Calculated properties

| compound | space group | system | method | remark | result | expt. |
|---|---|---|---|---|---|---|
| ZrGe₂ | No. 63 | neutral Zr vacancy, in the zirconium-rich limit | r2SCAN | - | defect formation energy 3.11 eV | - |
| LaScZn₂In₂ | No. 156 | - | r2SCAN | - | reflectivity (450 nm) 51 %; reflectivity (550 nm) 53 %; reflectivity (633 nm) 56 %; reflectivity (650 nm) 57 % | - |
| SrCoIrP₂ | No. 119 | - | r2SCAN | - | ⟨q_Bader⟩(Sr) 1.41 e; ⟨q_Bader⟩(Co) 0.23 e; ⟨q_Bader⟩(Ir) -0.56 e; ⟨q_Bader⟩(P) -0.54 e | - |
| CoSb₂F₁₂ | No. 2 | - | r2SCAN+U+rVV10 shifted to the HSE06 gap | - | direct optical absorption onset E_onset at 1 μm⁻¹ 5.71 eV; calculated onset–gap separation (E_onset − E_gap) 1.10 eV; direct optical absorption onset E_onset at 10 μm⁻¹ 6.70 eV; coefficient of direct absorption for 589 nm light 0.00 per μm; ideal solar conversion efficiency of a 0.5 micron thick PV cell without phonon-assisted absorption 0.0 % | - |
| S₆O₁₈ | No. 148 | - | r2SCAN+D4 | - | atomic volume 14.2 Å³/atom | S6O18 (Pna21): volume 14.49 Å³/atom (diffraction) |
| K₆OTe₂ | No. 164 | - | r2SCAN+rVV10 | - | energy separation between the two highest valence bands 0.00 eV | - |
| PdNiGe | No. 129 | +1.5% equibiaxial strain in (110) | r2SCAN | - | atomic volume 13.7 Å³/atom | - |
| Ag₅Au₆Zn | No. 65 | - | r2SCAN | - | plasma frequency 7.67 eV; RMS Fermi velocity 11.9 ×10⁵ m/s; ρ0λ product 10.6 ×10⁻¹⁶ Ω m²; minimum unscreened plasma frequency 7.59 eV; Drude plasma energy (maximum over directions) 7.71 eV; product of resistivity and electron mean free path along the most favourable axis 10.4 ×10⁻¹⁶ Ω m² | - |
| ScMnFe | No. 74 | - | r2SCAN | - | plasma frequency 2.31 eV; RMS Fermi velocity 1.75 ×10⁵ m/s; ρ0λ product 16.7 ×10⁻¹⁶ Ω m²; minimum unscreened plasma frequency 2.02 eV; Drude plasma energy (maximum over directions) 2.54 eV; product of resistivity and electron mean free path along the most favourable axis 14.5 ×10⁻¹⁶ Ω m² | - |
| Sb₂S₆O₂₁ | No. 2 | O vacancy, most favourable growth environment for this defect, position 2i, (x, y, z) = (0.38, 0.09, 0.09) | r2SCAN+rVV10 with HSE06 band edges | further charges may be stable | charge-state +1 formation energy (EF at the VB maximum) -0.26 eV; charge-state 0 formation energy (EF at the VB maximum) 0.84 eV | - |
| CaY2RhO6 | P21/c | - | r2SCAN | has imaginary modes | wavenumber of the most imaginary phonon mode -41 cm^-1 | - |
| Co(H₂PO₄)₂·2H₂O | No. 14 | - | r2SCAN+U+rVV10 | - | 11 component of the elastic stiffness tensor in Voigt notation 77.6 GPa; 12 component of the elastic stiffness tensor in Voigt notation 42.2 GPa; 13 component of the elastic stiffness tensor in Voigt notation 31.6 GPa; 22 component of the elastic stiffness tensor in Voigt notation 105 GPa; 23 component of the elastic stiffness tensor in Voigt notation 50.0 GPa; 33 component of the elastic stiffness tensor in Voigt notation 93.1 GPa | - |
| Na₃GaS₃ | No. 14 | - | r2SCAN | - | bulk modulus B0 28 GPa | - |
| RbCO | No. 139 | - | r2SCAN | - | electron DOS mass mde 0.65 m0; electron effective density of states (Nc) at 300 K 1.3e+19 per cm³; E_CB2 − E_CB1 1.59 eV; effective mass of a hole (m*h) 3.3 m0; density of states effective mass of holes 12 m0; NV (300 K) 1.1e+21 per cm³ | - |
| AcBiOS₂ | No. 129 | - | r2SCAN | - | Vzz at the Bi nucleus -64.3 ×10²¹ V/m²; quadrupole asymmetry parameter for bismuth 0.00; absolute value of the nuclear quadrupole coupling constant of bismuth 656 MHz; highest pure quadrupole resonance frequency of bismuth 109 MHz; Vzz at the Ac nucleus 20.7 ×10²¹ V/m²; quadrupole asymmetry parameter for actinium 0.00 | - |
| KZnAsSe₃ | No. 11 | - | r2SCAN+rVV10 | - | absolute value of the nuclear quadrupole coupling constant of zinc 3.46 MHz; highest pure quadrupole resonance frequency of zinc 0.979 MHz; Vzz at the As nucleus -9.64 ×10²¹ V/m²; quadrupole asymmetry parameter for arsenic 0.05; absolute value of the nuclear quadrupole coupling constant of arsenic 72.5 MHz; highest pure quadrupole resonance frequency of arsenic 36.2 MHz | - |